Simulation summary

triclinic C₁₆H₁₄CdN₆S₄ [#2], free holes
functional: r2SCAN+SOC
remark: The holes are so heavy that they may hop rather than move in bands, which the calculation assumes
Seebeck coefficient at 300 K (doping 1e+18 per cm³): 721 μV/K
Seebeck coefficient at 300 K (doping 1e+19 per cm³): 523 μV/K
Seebeck coefficient at 300 K (doping 1e+20 per cm³): 326 μV/K
Seebeck coefficient at 300 K (doping 1e+21 per cm³): 139 μV/K

orthorhombic Zr₂PON [#61]
functional: r2SCAN+rVV10
density: 5.62 g/cm³
energy above competing phases: 5 meV/atom
cohesive energy: 6.91 eV/atom

monoclinic C₈H₄O₆U [#15]
functional: r2SCAN+rVV10
nearest neighbours (H–C): 1.08 Å
nearest neighbours (C–O): 1.26 Å
nearest neighbours (C–C): 1.39 Å
nearest neighbours (U–O): 1.77 Å

Ba3GeO5 [P4/ncc]
functional: r²SCAN
electron Frohlich coupling: 2.60
electron polaron binding: 124 meV
electron polaron mass: 0.74 m_e
hole Frohlich coupling: 6.54
mean longitudinal polar phonon: 46 meV

monoclinic Pd₃NiTi₂ZrAs₄ [#6]
functional: r²SCAN
elastic constant (C44): 61.3 GPa
elastic constant (C55): 57.9 GPa
elastic constant (C66): 71.7 GPa
elastic constant (C15): 3.0 GPa
elastic constant (C25): -1.9 GPa
elastic constant (C35): 5.8 GPa

Co2AlGe2 [P-3m1]
functional: r²SCAN
formation energy: -0.17 eV per atom

tetragonal NiEuGe₃ [#107]
functional: GGA-PBEsol
lattice constant a: 4.286 Å
lattice constant c: 9.723 Å
density: 7.966 g/cm³
mean distance to the nearest neighbour: 2.480 Å
experiment: a = 4.338, c = 9.895 Å (powder X-ray diffraction)

rhombohedral Al₇Cu₂Sr₃ [#166]
functional: r²SCAN
field gradient Vzz (Cu): -1.03 ×10²¹ V/m²
field gradient's asymmetry (Cu): 0.00
quadrupole coupling size (Cu): 5.48 MHz
highest NQR line (Cu): 2.74 MHz

tetragonal AlRh₂Mg [#123]
functional: GGA-PBEsol
formation energy: -0.81 eV per atom

tetragonal V₂MgO₄ [#88], neutral vanadium vacancy (Vac_{V}), V-rich limit
functional: r2SCAN+U
change of net moment: 1 μB

trigonal MoAl₂Sr₂BaO₉ [#164]
functional: LDA
computed band gap: 1.41 eV

monoclinic In₂Na₂Te₃S [#5]
functional: r2SCAN+rVV10
nearest neighbours (In–S): 2.48 Å
nearest neighbours (Na–S): 2.75 Å
nearest neighbours (In–Te): 2.78 Å

triclinic C₁₄H₆K₂O₁₈Tb₂ (011̄) [#2], terminated by H (out of HO), with a half layer of H, K, O, O (out of HO) and H beneath
functional: r2SCAN+rVV10
outer atoms move out from slab middle (H): -0.47 Å

cubic SnAgLi₂ [#216]
functional: r²SCAN
resistivity at 300 K: 9.1 μΩ cm

tetragonal SrBaSb [#129]
functional: r2SCAN+rVV10
states at the Fermi level per eV per atom of its element (Ba 5d): 0.092
states at the Fermi level per eV per atom of its element (Sr 4d): 0.062
states at the Fermi level per eV per atom of its element (Sb 5s): 0.012
states at the Fermi level per eV per atom of its element (Sb 5p): 0.079

monoclinic VRbP₂S₇ [#5]
functional: r2SCAN+rVV10 shifted to the HSE06 gap
refractive index at long wavelengths: 2.21
electronic permittivity: 4.90
refractive index at 589 nm: 2.32
birefringence at long wavelengths: 0.164
birefringence at 589 nm: 0.219
onset of direct absorption at 1 per μm: 2.48 eV